formula  space group  expt.  method  result
Li3Al(BO3)2  P-1  -  HSE  high-frequency dielectric constant 2.48; refractive index (RI) 1.58; birefringence 0.062; sub-bandgap reflectance 0.050; electronic polarisability 9.00 Å³ per formula unit
ZnAlPS  R3m  -  r²SCAN  high-frequency dielectric constant 6.34; phonon contribution to the static permittivity 2.84; refractive index (RI) 2.52; birefringence 0.007; sub-bandgap reflectance 0.186; electronic polarisability 12.3 Å³ per formula unit
CaMg2P2O8  P-3  -  HSE  high-frequency dielectric constant 2.34; refractive index (RI) 1.53; birefringence 0.001; sub-bandgap reflectance 0.044; electronic polarisability 12.9 Å³ per formula unit
β-magnesium orthosilicate  -  refractive index 1.702 (beta, mean index of birefringent phase); Mg2SiO4 (forsterite, Pnma): size of the birefringence 0.035 (at 589 nm, gamma minus alpha)  HSE  high-frequency dielectric constant 2.84; refractive index (RI) 1.68; birefringence 0.015; sub-bandgap reflectance 0.065; electronic polarisability 6.10 Å³ per formula unit
Zn2K2Si8O19  C2  -  HSE  high-frequency dielectric constant 2.42; refractive index (RI) 1.55; birefringence 0.010; sub-bandgap reflectance 0.047; electronic polarisability 31.9 Å³ per formula unit
coulsellite (AlMg3CaNa3F14)  -  -  HSE  high-frequency dielectric constant 1.88; refractive index (RI) 1.37; birefringence 0.005; sub-bandgap reflectance 0.024; electronic polarisability 14.0 Å³ per formula unit
AlGaSb2  P-4m2  -  HSE  high-frequency dielectric constant 11.7; refractive index (RI) 3.42; birefringence 0.000; sub-bandgap reflectance 0.299; electronic polarisability 21.5 Å³ per formula unit
Ca11C2N10  P42/mnm  -  r²SCAN  high-frequency dielectric constant 5.01; phonon contribution to the static permittivity 10.5; refractive index (RI) 2.24; birefringence 0.117; sub-bandgap reflectance 0.146; electronic polarisability 51.2 Å³ per formula unit
LaCN2F  P21/m  -  HSE  high-frequency dielectric constant 3.83; refractive index (RI) 1.96; birefringence 0.472; sub-bandgap reflectance 0.105; electronic polarisability 7.81 Å³ per formula unit
MoMgCa2N4  Pmn21  -  r²SCAN  high-frequency dielectric constant 4.95; phonon contribution to the static permittivity 5.66; refractive index (RI) 2.23; birefringence 0.069; sub-bandgap reflectance 0.144; electronic polarisability 16.6 Å³ per formula unit
barium oxide (BaO)  P63/mmc  BaO (Fm-3m): electronic permittivity 3.83  r²SCAN  high-frequency dielectric constant 3.44; frequency of the lowest Γ-point optical mode 78 cm^-1; top of the phonon spectrum at Γ with the LO–TO correction applied 424 cm^-1; average frequency of the IR-active modes 127 cm^-1
Sr2BiInS5  Cmc21  -  HSE  high-frequency dielectric constant 6.34; refractive index (RI) 2.52; birefringence 0.195; sub-bandgap reflectance 0.186; electronic polarisability 34.3 Å³ per formula unit
SnBa2Se3F2  Pnma  -  r²SCAN and r²SCAN+rVV10  high-frequency dielectric constant 4.72; phonon contribution to the static permittivity 5.37; refractive index (RI) 2.17; birefringence 0.143; sub-bandgap reflectance 0.137; electronic polarisability 26.8 Å³ per formula unit
Al4ZnCa3O10  Pca21  -  HSE  high-frequency dielectric constant 2.84; refractive index (RI) 1.68; birefringence 0.007; sub-bandgap reflectance 0.065; electronic polarisability 20.8 Å³ per formula unit
TiCa4N4  P-1  -  r²SCAN  high-frequency dielectric constant 5.65; phonon contribution to the static permittivity 10.0; refractive index (RI) 2.38; birefringence 0.072; sub-bandgap reflectance 0.166; electronic polarisability 20.5 Å³ per formula unit
K2Ca(SO4)2·H2O  P21/m  size of the birefringence 0.017 (syngenite)  HSE  high-frequency dielectric constant 2.28; refractive index (RI) 1.51; birefringence 0.016; sub-bandgap reflectance 0.041; electronic polarisability 15.0 Å³ per formula unit